Calculated properties

r²SCAN predicts that the SrNi12B6(10-11) surface (R-3m) (treated as non-magnetic) has a surface formation energy of 2.11 J m-2.

r²SCAN gives SnNbS2 (P6_3/mmc) an E_form of -0.98 eV per atom.

PBEsol gives Zn2STe (P3m1) (biaxially strained by -1% in the (0001) plane) a V/N of 23.1 Å^3/atom.

r²SCAN gives the hexagonal close-packed zirconium(11-20) surface (t_film = 4.8 Å) a density of states within about 0.2 eV of the Fermi energy of 1.555 states/eV per atom.

Experiment gives SrTi(PO4)2 (phase not stated) an optical gap of 3.6 eV (UV absorption edge, UV-Vis absorption). HSE06 gives SrTi(PO4)2 (C2/c) a computed energy gap of 4.54 eV.

r²SCAN predicts that RhAgCu2 (P4/mmm) (in the unit cell of NiAgCu2) has a density of states within about 0.2 eV of the Fermi energy of 0.679 states/eV per atom, a mean magnitude of the group velocity on the Fermi surface of 4.045 10⁵ m/s, a polarization-averaged intraband plasma energy of 5.608 eV, an intraband plasma frequency ωp (E ∥ ab) of 5.849 eV, a free-carrier plasma energy in the c direction of 5.092 eV and a ⟨ρλ⟩ (orientational average) of 7.906 10⁻¹⁶ Ω m².

r²SCAN predicts that Ni4BeH3 (I4mm) has a theoretical density of 7.43 g/cc, a cohesive energy (E_coh) of 3.77 eV per atom and a D(EF) of 0.35 per eV per atom.

Experiment gives NaPb3 (Pm-3m) a volume of 28.93 Å³/atom (diffraction). r²SCAN predicts that NaPb3 (Pm-3m) has a V/N of 29.2 Å^3/atom.